First-principles data

formula; space group; system; experiment; method; result
Fr2KEuBr6; Fm-3m; -; -; r²SCAN+rVV10; "nearest-neighbour Eu–Br distance 2.82 Å; nearest-neighbour K–Br distance 3.06 Å; nearest-neighbour Fr–Br distance 4.16 Å"
dicobalt germanide (Co2Ge); Pnma; (100) surface plane, 9.9 Å thick film; -; MACE-MPA-0 (machine-learned potential); surface energy 1.68 J m-2
YAlSi; Cmcm; -; volume 19.57 Å³/atom (diffraction); vdW-DF-cx; volume per atom 20.4 Å3/atom
NaClO2; C2/c; -; -; r2SCAN; "elastic stiffness constant C11 86.4 GPa; elastic stiffness constant C12 19.2 GPa; elastic stiffness constant C13 21.2 GPa; elastic stiffness constant C22 42.5 GPa; elastic stiffness constant C23 6.7 GPa; elastic stiffness constant C33 52.4 GPa"